First-principles data

Formula & Space group & Case & Method & Remark & Result & experimental value \\
\hline
Sr0.5Pb0.5Zr0.25Ge0.75O3–CaZr0.5Sn0.5O3 heterointerface, strained to SrTiO3 (001) & - & - & a dielectric-dependent hybrid with spin–orbit coupling & - & hole barrier from the first layer into the second 1.339 eV; calculated first layer's gap 3.723 eV; calculated second layer's gap 6.872 eV & - \\
Ag7Au2 & C2/m & - & EAM (force field) & - & shear modulus (Hill average) 31.40 GPa; Young's modulus (Hill average) 86.14 GPa; highest zone-centre vibration of the computed cell 172.4 cm⁻¹; Poisson's ratio (Hill average) 0.371; longitudinal speed of sound in a polycrystal 3.505 km/s; transverse speed of sound in a polycrystal 1.585 km/s & - \\
high-pressure clinoenstatite (MgSiO3) & C2/c & at 8 GPa & rigid-ion Morse (force field) & - & volume 10 Å³ per atom & MgSiO3 (Pbca) at ambient pressure: volume 10.43 Å³/atom (diffraction) \\
YCuSeS & P3m1 & - & r²SCAN & - & powder d 24.0 pm/V; largest d with pump and harmonic polarised alike 54.0 pm/V; Miller ratio 0.067 pm/V & - \\
Ba3Sb2S7 & C2/c & point defect V_S, 8f (0.05, 0.25, 0.18), growth conditions giving the lowest defect formation energy & r²SCAN+rVV10 with HSE06 band edges & further charges may be stable & formation energy with Fermi level in mid gap 0.00 eV & - \\
PdCoIn2 & Fm-3m & - & HSE12s & - & calculated band gap 0.0 eV & - \\
SrGa2S4 (strontium thiogallate) & Fddd & - & HSE & - & calculated band gap 4.0 eV & band gap 4.4 eV (orthorhombic) \\
AlCr12Rh7O48 & R3 & - & r²SCAN+U & - & calculated Kane energy of the transition across the least direct gap 0.01 eV; calculated height of the onset of absorption above the band gap 0.03 eV; birefringence at 589 nm 0.351; refractive index at 589 nm 2.86 & - \\
Ca3YLu2Ni6 & Cmmm & using the Ca3YLu2Rh6 cell parameters & r²SCAN+rVV10 & - & density of states within about 0.4 eV of the Fermi level 0.586 states/eV per atom & - \\
Sc2RuAl & P4/mmm & - & r²SCAN & - & energy of formation -0.6 eV per atom & - \\
KInW2O8 (potassium indium tungstate) & P-3m1 & - & rMS-RPBEl & - & energy of formation -1.9 eV per atom & - \\
Pd8GeP2 & C2/m & - & r²SCAN & - & colour CIELAB (L*) 78; colour CIELAB (a*) 0.00; colour CIELAB (b*) 6; colour CIELAB (C*) 6 & - \\